Simulation summary

Q: What does DFT (r2SCAN) give for Sc4NiPd2Ag in R-3m?
A: The average volume per atom is 18 Å^3/atom.

Q: What does DFT (r2SCAN) give for Bi4Ti3O12 in C2/m?
A: The elastic modulus c46 is -24.3 GPa.

Q: What does DFT (r2SCAN) give for tetragonal La5AgAl4 in P4/mmm?
A: The width of the energy range where the principal components of Re ε differ in sign is 0.00 eV and the average interband ε₂ between 800 and 2500 nm is 39.

Q: What does hybrid DFT (HSE06) give for monoclinic CsCaTiBr6 in C2?
A: The size of the largest magnetic moment inside any titanium atomic sphere is 0.87 μB.

Q: What does hybrid DFT (HSE06) give for a random substitutional alloy of Mg2Ge0.371Si0.629 in Fm-3m?
A: The calculated VBM–CBM gap is 0.5 eV.

Q: What does DFT (r2SCAN) give for orthorhombic potassium amidosulfonate in Pbcm?
A: The sulfur electric field gradient (Vzz) is 2.61 ×10²¹ V/m², the ηQ(S) is 0.07, the unsigned quadrupole coupling constant (QCC) of S is 4.39 MHz and the highest NQR transition frequency for S is 2.20 MHz.

Task: estimate the r²SCAN+rVV10 result for VSi2 in Fddd (-1.5% biaxial strain in the (100) plane).
Answer: average volume per atom 12 Å^3/atom
In experiments on unstrained VSi2 (P6422), the volume is 12.82 Å³/atom (diffraction).

Q: What does DFT (r2SCAN) give for orthorhombic Hf5Ni2Pt in Ibam?
A: The imaginary dielectric function ε2 (interband only) at 0.5 eV is 87, the imaginary dielectric function ε2 (interband only) at 0.75 eV is 61, the imaginary dielectric function ε2 (interband only) at 1 eV is 45, the imaginary dielectric function ε2 (interband only) at 1.25 eV is 36, the imaginary dielectric function ε2 (interband only) at 1.5 eV is 28 and the imaginary dielectric function ε2 (interband only) at 2 eV is 21.

Q: What does the RPA on formation and cohesion (on r²SCAN's orbitals) give for orthorhombic BaIn2 in Imma?
A: The cohesive energy E_coh from ACFDT-RPA is 2.81 eV per atom.

Q: What does r²SCAN+U give for trigonal KAg2FeV2O8 in P-3?
A: The shortest V–O bond length is 1.65 Å, the shortest Fe–O bond length is 2.01 Å, the shortest Ag–O bond length is 2.32 Å and the shortest K–O bond length is 2.96 Å.

Task: estimate the DFT-PBEsol result for monoclinic Be2HgZnS4 in Cm.
Answer: calculated VBM–CBM gap 1.7 eV

Q: What does DFT (r2SCAN) give for orthorhombic Y2Au5Si3 in Cmc2_1?
A: The shortest Au–Si bond length is 2.43 Å and the shortest Y–Si bond length is 3.00 Å.

Task: estimate the hybrid DFT (HSE06) result for a strontium vacancy (V(Sr)) in monoclinic SrAl2GeO6 in C2/c (remark: further charges may be stable).
Answer: (-1/0) charge transition level above the VBM 1.01 eV, (-1/0) charge transition level below the CBM 4.60 eV, (-2/-1) charge transition level above the VBM 1.22 eV and (-2/-1) charge transition level below the CBM 4.39 eV

Task: estimate the r²SCAN+U result for orthorhombic CuPtO2 in Pmmm.
Answer: unscreened Drude ħω_p 3.69 eV, minimum principal-axis bare plasma energy ħω_p,min 1.53 eV, lowest bulk plasmon energy 3.01 eV, width of the transparency window above the plasmon 0.00 eV, solar-weighted absorptance of an optically thick sample 60 % and fraction of daylight transmitted by a 10-nm-thick film 61 %

Q: What does r²SCAN+U give for hexagonal chromium(III) metaphosphate in P-6c2?
A: The shortest P–O bond length is 1.49 Å and the shortest Cr–O bond length is 1.97 Å.

Task: estimate the r²SCAN+rVV10 result for a random substitutional alloy of SnSe1.259Te0.741 in P-3m1.
Answer: mixing enthalpy 15.7 meV per atom, Ω (regular solution model) 0.101 eV per shared site, ρ_calc 6.00 g/cm^3 and excess volume relative to Vegard's law 1.5 %